HSE06 predicts that a (100) slab of GeS (space group P4/nmm) (GeS termination above GeS, from the bulk band edges) has a surface ionization energy of 5.01 eV. As measured, GeS (orthorhombic layered, Pnma) has a surface ionisation energy of 5.74 eV (XPS).